DFT results

Task: estimate the harmonic phonons (r²SCAN+U, with PBE+U's Born charges) result for NiAs2O6 in P-31m.
Answer: vibrational entropy at 298 K by r2SCAN+U 126.0 J/(mol K), lowest phonon among the waves that double the cell (negative if imaginary) by r2SCAN+U 98 cm⁻¹, ratio of the lowest phonon gap's upper edge to its lower (1 if there is no gap) by r2SCAN+U 1, highest phonon at Γ without the LO shift by r2SCAN+U 751 cm⁻¹, most imaginary phonon (negative, or 0 if there is none) by r2SCAN+U 0 cm⁻¹ and lowest optical phonon at Γ (negative if imaginary) by r2SCAN+U 190 cm⁻¹

Q: What does r²SCAN+U, harmonic give for cubic perovskite potassium cobalt fluoride (KCoF3)?
A: The vibrational entropy at 298 K by r2SCAN+U is 142.5 J/(mol K), the lowest phonon among the waves that double the cell (negative if imaginary) by r2SCAN+U is 44 cm⁻¹, the ratio of the lowest phonon gap's upper edge to its lower (1 if there is no gap) by r2SCAN+U is 1, the highest phonon at Γ without the LO shift by r2SCAN+U is 446 cm⁻¹, the most imaginary phonon (negative, or 0 if there is none) by r2SCAN+U is 0 cm⁻¹ and the lowest optical phonon at Γ (negative if imaginary) by r2SCAN+U is 125 cm⁻¹.
Measurements on it find a standard entropy of 39.4 cal/(mol K) (298.15 K, calorimetry) and a highest zone-centre phonon of 423 cm⁻¹ (at room temperature, by infrared reflectivity, on a single crystal).

Q: What does harmonic phonons (r²SCAN+U, with PBE+U's Born charges) give for rhombohedral BiFeO3 in R3c?
A: The vibrational entropy at 298 K by r2SCAN+U is 118.0 J/(mol K), the lowest phonon among the waves that double the cell (negative if imaginary) by r2SCAN+U is 54 cm⁻¹, the ratio of the lowest phonon gap's upper edge to its lower (1 if there is no gap) by r2SCAN+U is 1.23, the highest phonon at Γ without the LO shift by r2SCAN+U is 654 cm⁻¹, the most imaginary phonon (negative, or 0 if there is none) by r2SCAN+U is 0 cm⁻¹ and the lowest optical phonon at Γ (negative if imaginary) by r2SCAN+U is 80 cm⁻¹.
Experimentally, it has a highest zone-centre phonon of 598.84 cm⁻¹ (R3c, E mode, highest Raman-active mode).

Task: estimate the harmonic phonons (r²SCAN+U, with PBEsol+U's Born charges) result for Li7Mn2O6F3 in R-3.
Answer: vibrational entropy at 298 K by r2SCAN+U 265 J/(mol K), lowest phonon among the waves that double the cell (negative if imaginary) by r2SCAN+U 76 cm⁻¹, ratio of the lowest phonon gap's upper edge to its lower (1 if there is no gap) by r2SCAN+U 1, highest phonon at Γ without the LO shift by r2SCAN+U 690 cm⁻¹, most imaginary phonon (negative, or 0 if there is none) by r2SCAN+U 0 cm⁻¹ and lowest optical phonon at Γ (negative if imaginary) by r2SCAN+U 151 cm⁻¹